- In2Zn4O7 ((1,4)-type, P63/mmc, 26 atoms per cell): unit cell volume (measured) 323.6 Å³
- LaSb (Fm-3m, 8 atoms per cell): unit cell volume (measured) 274.7 Å³
- Cs3Co(NO2)6 (J2_1 or related cubic structure, Fm-3, Z = 4): unit cell volume (measured) 1394 Å³
- Na2O (cF12, Fm-3m, 12 atoms per cell): unit cell volume (measured) 171.9 Å³
- NiCo2O4 (alloy, Fd-3m, Z = 8, X-ray powder diffraction): unit cell volume (measured) 534.2 Å³
- CuY3GeS7 (hexagonal, P63, 24 atoms per cell): unit cell volume (measured) 482.9 Å³
- HfSiO4 (I41/amd, Z = 4): unit cell volume (measured) 258.4 Å³
- Ti5Si3 (D8_8, P63/mcm, Z = 2): unit cell volume (measured) 249.8 Å³
- Rh3Bi14 (orthorhombic Fddd, Fddd, 136 atoms per cell, powder XRD refinement): unit cell volume (measured) 3800 Å³
- K2ZnCl4 (Pna21, Z = 12, diffraction): unit cell volume (measured) 2410 Å³
- Mn3IrSi (P213, Z = 4): unit cell volume (measured) 274.6 Å³
- TiH2 (fcc, Fm-3m, Z = 4): unit cell volume (measured) 87.53 Å³
- YSi (orthorhombic Cmcm, Cmcm, Z = 4, 300 K, powder XRD): unit cell volume (measured) 171.8 Å³
- HgAl2S4 (spinel, Fd-3m, Z = 8, metastable high-pressure phase): unit cell volume (measured) 1086 Å³
- FeF2 (P42/mnm, 6 atoms per cell, experiment column): unit cell volume (measured) 72.95 Å³
- NiMnSb (F-43m, 12 atoms per cell): unit cell volume (measured) 208.4 Å³
- V5Si3 (T1, tetragonal, I4/mcm, Z = 4): unit cell volume (measured) 422.2 Å³
- C4H7O3N3 (P21/c, 68 atoms per cell, 173 K, diffraction): unit cell volume (measured) 631 Å³
- Mn3ZnN (Mn4N type, Pm-3m, Z = 1, 293 K): unit cell volume (measured) 59.41 Å³
- Mg2Th (C36, P63/mmc, Z = 8, form stable at and below 700 C): unit cell volume (measured) 630 Å³
- KErO2 (α-NaFeO2 type, R-3m, hexagonal axes, Z = 3, X-ray powder diffraction): unit cell volume (measured) 189.3 Å³
- TbCo2B2 (I4/mmm, Z = 2): unit cell volume (measured) 119.2 Å³
- MgFe2O4 (alloy, Fd-3m, 56 atoms per cell, 298 K, powder XRD with internal Si standard): unit cell volume (measured) 588.6 Å³
- Ba2Pd(OF)2 (I4/mmm, Z = 2, powder X-ray diffraction): unit cell volume (measured) 240.7 Å³